Simulation summary

formula & space group & system & theory & average volume per atom [Å³ per atom] & experimental value \\
\hline
ordered Rb0.5K2.5P & P3m1 & - & LDA & 32.7 & - \\
C14H10HgN6S2 & C2/c & - & r2SCAN+rVV10 & 12.2 & - \\
GaPdLa & C2/m & - & r²SCAN & 22.1 & - \\
Te3P4 & R-3m & - & r2SCAN+D3(BJ) & 22.3 & - \\
Bi2La2O7 & Fd-3m & - & r²SCAN & 15.8 & - \\
Mg3BN3 & P4/mmm & -2% equibiaxial strain in (001) & r²SCAN & 10.3 & unstrained Mg3BN3 (P63/mmc): volume 12.46 Å³/atom (diffraction) \\
BaSrHf2O6 & R3 & at 2.5 GPa & SCAN+rVV10 & 14.8 & - \\
Au6Rb4Se3S2 & P31m & - & r2SCAN+rVV10 & 29.7 & - \\
AgFeS2 & I-42d & - & r²SCAN & 20.8 & volume 20.62 Å³/atom (diffraction) \\
BaCaCuO3 & C2/m & - & r²SCAN & 14.6 & - \\
PtFe2Mn & I4/mmm & - & r²SCAN & 13.3 & - \\
In2PdMg5 & I4/mmm & +0.5% equibiaxial strain in (001) & r²SCAN & 20.2 & - \\
ordered Ge0.25Si0.75 & Pmmn & +1.5% equibiaxial strain in (001) & GGA-PBEsol & 21.0 & - \\
Sc4RuCo & I422 & - & SevenNet-l3i5 (machine-learned potential) & 19.7 & - \\
Cu4AuBi & F-43m & - & r²SCAN & 15.0 & - \\
Au3Hf & Pmmn & - & r²SCAN & 18.0 & - \\